Calculated properties

copper zinc hafnium sulfide Cu₂ZnHfS₄ (space group I-42m), under biaxial strain of +1.6% in the (001) plane
functional: mTASK
theoretical electronic band gap: 1.86 eV

defect chalcopyrite HgAl₂Te₄
functional: GW (G₀W₀@r2SCAN)
theoretical electronic band gap: 2.30 eV

TiGeO₄ (space group I-4m2)
functional: HSE06
theoretical electronic band gap: 4.02 eV

lithium magnesium gallium telluride Li₂MgGa₄Te₈ (space group P1)
functional: r2SCAN
theoretical electronic band gap: 1.89 eV

rubidium potassium tantalum telluride RbK₂TaTe₄ (space group I-42m)
functional: r2SCAN+rVV10
theoretical electronic band gap: 1.44 eV

intermetallic Ca₂MgIr₄Ga₃ (space group P-4m2)
functional: r2SCAN
theoretical electronic band gap: 0.00 eV

Ca(SH)I (space group P6₃mc)
functional: HSE06
theoretical electronic band gap: 4.76 eV

cesium potassium lithium fluoride Cs₂K₃LiF₆ (space group C2)
functional: PBEsol
theoretical electronic band gap: 5.36 eV

copper nickel oxide Cu₂NiO₄ (space group C2/c)
functional: r2SCAN+U
theoretical electronic band gap: 0.58 eV

Zn₂Ge₂P₃Sb (space group C2)
functional: r2SCAN
theoretical electronic band gap: 1.01 eV

cobalt iron fluoride Co₂FeF₈ (space group Fmm2)
functional: HSE06
theoretical electronic band gap: 2.02 eV

Nb2VW2Mo4 (space group C2/m)
functional: r2SCAN
theoretical electronic band gap: 0.00 eV

Ba2RhRuO6 (space group C2/m)
functional: HSE06
theoretical electronic band gap: 1.46 eV

NaTlTcBr6 (space group P-31c)
functional: HSE06
theoretical electronic band gap: 1.97 eV

PbN₃Cl (space group P2₁/m)
functional: WC
theoretical electronic band gap: 2.76 eV

Tl2Ag2HfTe4 (space group C2/m)
functional: HSE06
theoretical electronic band gap: 0.61 eV

Cs₈H₃Br₄Cl (space group R-3m)
functional: HSE06
theoretical electronic band gap: 4.21 eV

RbNdP₄O₁₂ (rubidium neodymium tetraphosphate) (space group C2/c)
functional: HSE06
remark: 4f levels left out
theoretical electronic band gap: 7.41 eV

Cs2AgFeCl6 (space group Fm-3m), (110) surface, 10.7 Å film
functional: HSE06
remark: not the ground state
theoretical electronic band gap: 2.21 eV
experiment: bulk Cs2AgFeCl6 (cubic double perovskite, Fm-3m): band gap = 1.6 eV (UV-Vis diffuse reflectance)

Sr₂Mn₂P₂NH (space group Cmcm)
functional: HSE06
theoretical electronic band gap: 1.66 eV

Sr₇CaCo₂Fe₆O₂₄ (space group Amm2)
functional: r2SCAN+U
theoretical electronic band gap: 0.00 eV

actinium zinc iodide AcZnI (space group P-3m1)
functional: HSE06
theoretical electronic band gap: 0.11 eV

MgIn2Se2Te2 (space group C2)
functional: PBEsol
theoretical electronic band gap: 0.98 eV

Mg6NiFeO8 (space group Pmmm)
functional: HSE06
theoretical electronic band gap: 3.24 eV

intermetallic Mg₂ScZn (space group I4/mmm)
functional: HSE06
theoretical electronic band gap: 0.00 eV

TiGeSb₆Te₁₂ (space group P3m1)
functional: r2SCAN+rVV10
theoretical electronic band gap: 0.68 eV

cesium bismuth selenide CsBiSe₂ (space group R3m)
functional: HSE06
theoretical electronic band gap: 1.64 eV

intermetallic NbIrPb (space group F-43m)
functional: r2SCANh
theoretical electronic band gap: 1.46 eV

C₇H₁₄MnO₁₂ (space group P-1)
functional: HSE06
theoretical electronic band gap: 3.10 eV

nickel vanadium sulfide NiV₄S₈ (space group P6₃/mmc)
functional: HSE06
theoretical electronic band gap: 0.82 eV

Li2DyNpO6 (space group R-3)
functional: HSE06
remark: 4f levels left out
theoretical electronic band gap: 3.14 eV

rhombohedral zinc thioindate (space group R3m)
functional: HSE06+D3
theoretical electronic band gap: 1.24 eV
experiment: band gap = 2.86 eV (300 K, direct, allowed, optical)